DFT results

CdI2-type Te2Ti by r2SCAN+rVV10 -> phonon cutoff frequency 281 1/cm, mean phonon frequency 132 1/cm, T_D derived from the average phonon frequency 254 K, maximum phonon gap width Δω_max 0 1/cm, vibrational energy at 0 K 24.6 meV per atom, heat capacity per unit mass at constant volume and 298 K 0.237 J/(g K)
C16H16N2OS (space group P-1, No. 2) by r2SCAN+rVV10 -> principal component of the electric field gradient at the oxygen site -15.1 ×10²¹ V/m², O quadrupolar asymmetry parameter η_Q 0.16, absolute value of eQV_zz/h at the oxygen nucleus 9.32 MHz, frequency of the uppermost O NQR line 2.78 MHz, principal component of the electric field gradient at the sulfur site 20.5 ×10²¹ V/m², S quadrupolar asymmetry parameter η_Q 0.77
La3YS6 (space group P3m1) by MACE-MPA-0 (machine-learned potential) -> lowest optical-branch frequency at the BZ center (negative for an imaginary mode) 47.26 1/cm
Cu2Pu (space group Imma, No. 74) by DFT (r2SCAN) -> NN Cu–Cu separation 2.51 Å, closest Pu–Cu contact distance 2.93 Å
Lu2GeTe (space group I-42d) by PET-OMat-S (machine-learned potential) -> ΔH_f -0.58 eV/atom
tetragonal YB4(100)/emplectite BiCuS2(100) stack by r2SCAN+rVV10 with HSE06 band edges (remark: this method failed a lab check: a barrier's change between two metals on one substrate) -> φ_Bp 1.17 eV
CuGaS4Zn2 (space group I-42m, No. 121), calculated at 300 K by DFT (r2SCAN) -> third-order anharmonic force in classically sampled thermal configurations as a percent of the harmonic force 20, four-phonon percentage of the total scattering rate of heat-carrying phonons 15, percentage of lattice thermal conductivity from wave-like tunnelling 1
ScTaN2 (space group P63/mmc) by HSE06 + SOC -> smallest eigenvalue of the electron effective-mass tensor 0.22 m₀, maximum electron effective mass m*_e,max over all directions 0.50 m₀, m*_DOS (electrons) 0.98 m₀, effective density of states in the conduction band at 300 K 2.4e+19 cm⁻³, valence-band hole effective mass 0.067 m₀, hole effective mass along the lightest direction 0.046 m₀
MnMoS4 (space group P-6m2) by r2SCAN+rVV10 -> Pugh ratio (K/G) 1.52, longitudinal sound velocity 4.53 km s⁻¹, transverse sound velocity 2.68 km s⁻¹, average elastic wave velocity v_m 2.97 km s⁻¹, characteristic Debye temperature Θ 339 K, theoretical minimum κ_L 0.81 W/m-K
Fe3Nb2Sn (space group P6_3/mmc, No. 194) by DFT (r2SCAN) -> logarithmic volume derivative of the magnetic moment 1.33, bulk modulus 156 GPa
As2SSe2 (space group C2/m, No. 12) by r2SCAN+rVV10 -> arsenic phonon band centre 143 1/cm, selenium phonon band centre 130 1/cm, sulfur phonon band centre 220 1/cm
monoclinic Ba2BiO6Ta by MS2 (remark: doubtful) -> direction-averaged hole mass m_h (harmonic mean) 0.399 m₀
AgGaS2 (space group R-3m, No. 166), shear strain of +0.75% between the [11-20] and [1-100] directions by PBEsol+D3 -> calculated band gap 0.85 eV; vs measured: unstrained AgGaS2 (I-42d): band gap = 2.73 eV
GeNiSiZr2 (space group C2/m, No. 12), (001) plane strained biaxially by +1.2% by HISS -> calculated band gap 0.00 eV
Cr2FeIr9 (space group P-3m1) by PBEsol+DMFT -> long-time d-shell moment in the paramagnet (maximum over sites) 1.633 μ_B, instantaneous d-shell moment (maximum over sites) 2.351 μ_B, quasiparticle mass enhancement 1.868
SSr3Te2 (space group I4/mmm, No. 139), Te_i center, in the growth limit that most favours this defect by r2SCAN+rVV10 with HSE06 band edges (remark: further charges may be stable) -> defect formation energy of the 0 charge state for E_F at the valence band edge 0.36 eV